{"formula": "Ta2W2Cu intermetallic", "sg": "I4/mmm, tetragonal", "xc": "r²SCAN", "unit cell dimension a [Å]": 3.206, "unit-cell edge length c [Å]": 15.50, "ρ [g/cm³]": 16.54, "average distance from each atom to its closest neighbor [Å]": 2.718}
{"formula": "C54 TiSi2", "sg": "Fddd", "expt.": "a = 4.8, b = 8.268, c = 8.552 Å (diffraction, on the paper's own axes)", "xc": "RPBE", "unit cell dimension a [Å]": 4.837, "cell parameter along the b axis [Å]": 8.325, "unit-cell edge length c [Å]": 8.606}
{"formula": "3C-silicon carbide", "expt.": "a = 4.348 Å (cubic)", "xc": "revPBE", "unit cell dimension a [Å]": 4.396}
{"formula": "α-PdSn2", "expt.": "a = 6.491, c = 24.353 Å (diffraction)", "xc": "MS2", "unit cell dimension a [Å]": 6.545, "unit-cell edge length c [Å]": 24.592}
{"formula": "Au5Al", "sg": "P4/mmm", "case": "-0.8% biaxial strain in the (001) plane", "xc": "r²SCAN", "unit cell dimension a [Å]": 3.456, "unit-cell edge length c [Å]": 8.566, "ρ [g/cm³]": 16.42, "average distance from each atom to its closest neighbor [Å]": 2.771, "d_min(Au–first shell) [Å]": 2.693, "first-shell Au bond distance (max.) [Å]": 3.456}
{"formula": "K2HgSiTe4", "sg": "I-42m, tetragonal", "xc": "HSE06", "unit cell dimension a [Å]": 8.666, "unit-cell edge length c [Å]": 7.272, "ρ [g/cm³]": 4.970, "average distance from each atom to its closest neighbor [Å]": 2.845}
{"formula": "TiPdAu intermetallic", "sg": "I4mm, tetragonal", "xc": "r²SCAN", "unit cell dimension a [Å]": 3.354, "unit-cell edge length c [Å]": 8.512, "ρ [g/cm³]": 12.18, "average distance from each atom to its closest neighbor [Å]": 2.720, "d_min(Ti–first shell) [Å]": 2.711, "first-shell Ti bond distance (max.) [Å]": 2.944}
{"formula": "Ca8Te3SeH8", "sg": "C2/m, monoclinic", "xc": "r²SCAN", "unit cell dimension a [Å]": 11.06, "cell parameter along the b axis [Å]": 11.07, "unit-cell edge length c [Å]": 6.648, "ρ [g/cm³]": 3.543, "average distance from each atom to its closest neighbor [Å]": 2.494, "β (conventional cell) [°]": 114.4}
{"formula": "Zr2Pd2LiAg intermetallic", "sg": "Amm2, orthorhombic", "xc": "r²SCAN", "unit cell dimension a [Å]": 4.911, "cell parameter along the b axis [Å]": 4.929, "unit-cell edge length c [Å]": 8.744, "ρ [g/cm³]": 8.004, "average distance from each atom to its closest neighbor [Å]": 2.768}
{"formula": "strontium copper germanide (SrCuGe)", "sg": "P6_3/mmc, hexagonal", "case": "+0.8% biaxial strain in the (11-20) plane", "xc": "r²SCAN", "unit cell dimension a [Å]": 4.184, "unit-cell edge length c [Å]": 9.415, "ρ [g/cm³]": 5.244, "average distance from each atom to its closest neighbor [Å]": 2.722, "d_min(Ge–first shell) [Å]": 2.404, "first-shell Ge bond distance (max.) [Å]": 2.413}
{"formula": "SbNS2Cl6", "sg": "Immm, orthorhombic", "expt.": "a = 7.07, b = 7.976, c = 9.299 Å (diffraction, on the paper's own axes)", "xc": "HSE06+D3", "unit cell dimension a [Å]": 7.167, "cell parameter along the b axis [Å]": 8.043, "unit-cell edge length c [Å]": 9.497, "ρ [g/cm³]": 2.503, "average distance from each atom to its closest neighbor [Å]": 2.106}
{"formula": "CdI2-type hafnium diselenide", "case": "+0.8% uniaxial strain along [1-100]", "expt.": "unstrained HfSe2 (P-3m1): density 7.46 g/cm³; unstrained HfSe2 (octahedral coordination, P-3m1): a = 3.748, c = 6.159 Å", "xc": "HSE06+D3", "unit cell dimension a [Å]": 3.758, "unit-cell edge length c [Å]": 6.327, "ρ [g/cm³]": 7.253, "average distance from each atom to its closest neighbor [Å]": 2.660, "d_min(Se–first shell) [Å]": 2.660, "first-shell Se bond distance (max.) [Å]": 2.667}
{"formula": "In7Sn2 intermetallic", "sg": "P-31m, trigonal", "xc": "r²SCAN", "unit cell dimension a [Å]": 5.859, "unit-cell edge length c [Å]": 8.028, "ρ [g/cm³]": 7.243, "average distance from each atom to its closest neighbor [Å]": 3.309, "mean Sn–neighbor distance (12 nearest neighbors) [Å]": 3.346}
{"formula": "MnFePdNi intermetallic", "sg": "P3m1, trigonal", "xc": "PBEsol", "remark": "doubtful", "unit cell dimension a [Å]": 2.564, "unit-cell edge length c [Å]": 8.125, "ρ [g/cm³]": 9.905, "average distance from each atom to its closest neighbor [Å]": 2.426, "minimum distance between any two atoms [Å]": 2.357}
{"formula": "cotunnite-type stannous chloride", "sg": "Pnma, orthorhombic", "expt.": "a = 7.793, b = 4.43, c = 9.207 Å (diffraction, on the paper's own axes)", "xc": "rVV10", "unit cell dimension a [Å]": 7.744, "cell parameter along the b axis [Å]": 4.440, "unit-cell edge length c [Å]": 9.203}
{"formula": "La3GeS2", "sg": "C2/c, monoclinic", "xc": "r²SCAN", "unit cell dimension a [Å]": 7.380, "cell parameter along the b axis [Å]": 12.78, "unit-cell edge length c [Å]": 7.404, "ρ [g/cm³]": 5.584, "average distance from each atom to its closest neighbor [Å]": 3.010, "β (conventional cell) [°]": 109.5}
{"formula": "rhodium tin sulfide (RhSnS)", "sg": "P-1, triclinic", "case": "selenium at the sulfur position (SeS), 1 in 12", "xc": "r²SCAN", "unit cell dimension a [Å]": 6.224, "cell parameter along the b axis [Å]": 6.248, "unit-cell edge length c [Å]": 6.284, "average nearest-neighbor distance at the 4-coordinate dopant site [Å]": 2.507, "volume change per atom [%]": 0.682}
{"formula": "KBaB5O9", "sg": "P21/c", "xc": "LAK", "unit cell dimension a [Å]": 6.708, "cell parameter along the b axis [Å]": 14.520, "unit-cell edge length c [Å]": 8.445, "∠(a, c) [°]": 104.54}
{"formula": "Ca3SiO", "sg": "Imma, orthorhombic", "case": "arsenic at the oxygen position (AsO), 1 in 6", "xc": "r²SCAN", "unit cell dimension a [Å]": 6.813, "cell parameter along the b axis [Å]": 9.652, "unit-cell edge length c [Å]": 6.829, "average nearest-neighbor distance at the 6-coordinate dopant site [Å]": 2.645, "volume change per atom [%]": 8.232}
{"formula": "GeI3F", "sg": "Pnma, orthorhombic", "case": "at 4.5 GPa", "xc": "r2SCAN+D3(BJ)", "unit cell dimension a [Å]": 8.387, "cell parameter along the b axis [Å]": 10.64, "unit-cell edge length c [Å]": 6.623, "ρ [g/cm³]": 5.308, "average distance from each atom to its closest neighbor [Å]": 2.180, "mean first-shell distance at the Ge site [Å]": 1.745}
{"formula": "Ta2CSeTe", "sg": "P3m1, trigonal", "xc": "r2SCAN+D3(BJ)", "unit cell dimension a [Å]": 3.364, "unit-cell edge length c [Å]": 9.336, "ρ [g/cm³]": 10.53, "average distance from each atom to its closest neighbor [Å]": 2.430, "average spacing between adjacent layers [Å]": 9.336}
{"formula": "phase II cesium nitrate", "expt.": "a = 10.95, c = 7.716 Å (II (trigonal), 298 K)", "xc": "revTPSS", "unit cell dimension a [Å]": 11.102, "unit-cell edge length c [Å]": 7.846}
{"formula": "Ti3Mn", "sg": "Immm", "xc": "r²SCAN", "unit cell dimension a [Å]": 3.047, "cell parameter along the b axis [Å]": 4.439, "unit-cell edge length c [Å]": 8.958, "ρ [g/cm³]": 5.443, "average distance from each atom to its closest neighbor [Å]": 2.506, "d_min(Ti–first shell) [Å]": 2.444}
{"formula": "FeNi5 intermetallic", "sg": "P4/mmm, tetragonal", "case": "+3% biaxial strain in the (001) plane", "xc": "PBEsol", "unit cell dimension a [Å]": 2.531, "unit-cell edge length c [Å]": 10.09, "ρ [g/cm³]": 8.976, "average distance from each atom to its closest neighbor [Å]": 2.450, "d_min(Ni–first shell) [Å]": 2.434, "first-shell Ni bond distance (max.) [Å]": 2.531}